DFT results

1. Ni3MgB2 (space group #181): r2SCAN ⟨ωph⟩ 333 1/cm, Debye temp. (from avg. phonon frequency) 640 K, largest phonon DOS gap 67 1/cm, zero-point energy (ZPE) 62.0 meV atom⁻¹, specific heat at constant volume at 298 K 0.535 J/g·K
2. InCu5Ba (space group #119): r2SCAN interband part of Im ε(ω) at a photon energy of 3 eV 11, interband part of Im ε(ω) at a photon energy of 5 eV 5.2
3. potassium tetracyanocuprate(I) (space group #161): r2SCAN average QTAIM atomic volume of K 21.4 Å³, average QTAIM atomic volume of Cu 13.8 Å³, average QTAIM atomic volume of C 14.0 Å³, average QTAIM atomic volume of N 22.7 Å³
4. trigonal indium(III) sulfide: r²SCAN+rVV10 volume per atom 22.7 A^3/atom; vs experimental value: In2S3 (R-3c): volume 21.83 Å³/atom (diffraction)
5. CuMn2As2O8 (space group #2): r²SCAN+U hole effective mass at 9° from the a* axis 4.3 m_e, hole mass mh at 8° off the b-axis 14 m_e
6. CaInGa (space group P63mc): r2SCAN average QTAIM atomic volume of Ca 14.7 Å³, average QTAIM atomic volume of In 30.3 Å³, average QTAIM atomic volume of Ga 26.9 Å³
7. ferroelectric LiNbO3 (space group R3c), Li on Nb's site: r²SCAN with HSE06 band edges (1+/0) CTL above the VBM 1.82 eV, (1+/0) CTL below the CBM 3.21 eV, (0/4−) CTL above the VBM 2.11 eV, (0/4−) CTL below the CBM 2.93 eV
8. PdTa (space group #129): BLYP density of states within about 0.2 eV of the Fermi energy 0.701 states/eV per atom, mean carrier speed at the Fermi energy 3.887 10⁵ m/s